DFT results

compound	symmetry	theory	result	expt.
orthorhombic BNiTi	Cmcm	first-order quasi-harmonic phonons in HSE06 (with r²SCAN's k-mesh correction)	mean linear thermal expansivity αV/3 at 300 K from HSE06 8.0 ×10⁻⁶ K⁻¹; mean αL (HSE06, 300–1000 K) 9.2 ×10⁻⁶ K⁻¹; thermodynamic Grüneisen parameter at 300 K calculated with the HSE06 hybrid functional 1.65; HSE06-calculated thermal pressure slope αV·KT at 300 K 5.14 MPa/K; HSE06-calculated bulk modulus in the Reuss approximation at T = 300 K 212.1 GPa; heat capacity at constant pressure at 300 K by HSE06 59.4 J/(mol K)	-
beta-brass (CuZn)	Pm-3m	first-order quasi-harmonic phonons in HSE06 (with r²SCAN's k-mesh correction)	mean linear thermal expansivity αV/3 at 300 K from HSE06 21.1 ×10⁻⁶ K⁻¹; thermodynamic Grüneisen parameter at 300 K calculated with the HSE06 hybrid functional 2.21; HSE06-calculated thermal pressure slope αV·KT at 300 K 6.76 MPa/K; HSE06-calculated bulk modulus in the Reuss approximation at T = 300 K 100.5 GPa; heat capacity at constant pressure at 300 K by HSE06 50.2 J/(mol K); quasi-harmonic atomic volume at 300 K (HSE06) 13.27 Å³ per atom	bulk modulus 116.2 GPa (298 K, adiabatic), heat capacity 49.2 J/(mol K) (298 K), volume 12.77 Å³/atom (diffraction)
orthorhombic Cu4Si4Zr3	Immm	first-order quasi-harmonic phonons in HSE06 (with r²SCAN's k-mesh correction)	mean linear thermal expansivity αV/3 at 300 K from HSE06 10.0 ×10⁻⁶ K⁻¹; mean αL (HSE06, 300–1000 K) 10.8 ×10⁻⁶ K⁻¹; thermodynamic Grüneisen parameter at 300 K calculated with the HSE06 hybrid functional 1.77; HSE06-calculated thermal pressure slope αV·KT at 300 K 4.45 MPa/K; HSE06-calculated bulk modulus in the Reuss approximation at T = 300 K 144.9 GPa; heat capacity at constant pressure at 300 K by HSE06 254 J/(mol K)	-
orthorhombic Sc2Se2Te	Immm	first-order quasi-harmonic phonons in HSE06 (with r²SCAN's k-mesh correction)	mean linear thermal expansivity αV/3 at 300 K from HSE06 10.7 ×10⁻⁶ K⁻¹; mean αL (HSE06, 300–1000 K) 11.1 ×10⁻⁶ K⁻¹; thermodynamic Grüneisen parameter at 300 K calculated with the HSE06 hybrid functional 0.96; HSE06-calculated thermal pressure slope αV·KT at 300 K 1.40 MPa/K; HSE06-calculated bulk modulus in the Reuss approximation at T = 300 K 43.0 GPa; heat capacity at constant pressure at 300 K by HSE06 119.5 J/(mol K)	-
monoclinic NaNb3O8 (sodium triniobate)	P21/c	first-order quasi-harmonic phonons in HSE06 (with r²SCAN's k-mesh correction)	mean linear thermal expansivity αV/3 at 300 K from HSE06 8.9 ×10⁻⁶ K⁻¹; mean αL (HSE06, 300–1000 K) 10.0 ×10⁻⁶ K⁻¹; thermodynamic Grüneisen parameter at 300 K calculated with the HSE06 hybrid functional 0.98; HSE06-calculated thermal pressure slope αV·KT at 300 K 2.48 MPa/K; HSE06-calculated bulk modulus in the Reuss approximation at T = 300 K 89.3 GPa; heat capacity at constant pressure at 300 K by HSE06 228 J/(mol K)	-
aragonite-type praseodymium borate (PrBO3)	-	first-order quasi-harmonic phonons in HSE06 (with r²SCAN's k-mesh correction)	mean linear thermal expansivity αV/3 at 300 K from HSE06 12.7 ×10⁻⁶ K⁻¹; mean αL (HSE06, 300–1000 K) 13.9 ×10⁻⁶ K⁻¹; thermodynamic Grüneisen parameter at 300 K calculated with the HSE06 hybrid functional 1.85; HSE06-calculated thermal pressure slope αV·KT at 300 K 4.19 MPa/K; HSE06-calculated bulk modulus in the Reuss approximation at T = 300 K 107.2 GPa; heat capacity at constant pressure at 300 K by HSE06 84.5 J/(mol K)	-
tetragonal As16Be8SiSn7	I-4	first-order quasi-harmonic phonons in HSE06 (with r²SCAN's k-mesh correction)	mean linear thermal expansivity αV/3 at 300 K from HSE06 5.7 ×10⁻⁶ K⁻¹; mean αL (HSE06, 300–1000 K) 6.9 ×10⁻⁶ K⁻¹; thermodynamic Grüneisen parameter at 300 K calculated with the HSE06 hybrid functional 0.73; HSE06-calculated thermal pressure slope αV·KT at 300 K 1.19 MPa/K; HSE06-calculated bulk modulus in the Reuss approximation at T = 300 K 68.5 GPa; heat capacity at constant pressure at 300 K by HSE06 691 J/(mol K)	-
Hf2TiTaAl3	P6mm	first-order quasi-harmonic phonons in HSE06 (with r²SCAN's k-mesh correction)	mean linear thermal expansivity αV/3 at 300 K from HSE06 7.5 ×10⁻⁶ K⁻¹; mean αL (HSE06, 300–1000 K) 8.0 ×10⁻⁶ K⁻¹; thermodynamic Grüneisen parameter at 300 K calculated with the HSE06 hybrid functional 1.43; HSE06-calculated thermal pressure slope αV·KT at 300 K 3.05 MPa/K; HSE06-calculated bulk modulus in the Reuss approximation at T = 300 K 133.6 GPa; heat capacity at constant pressure at 300 K by HSE06 161.7 J/(mol K)	-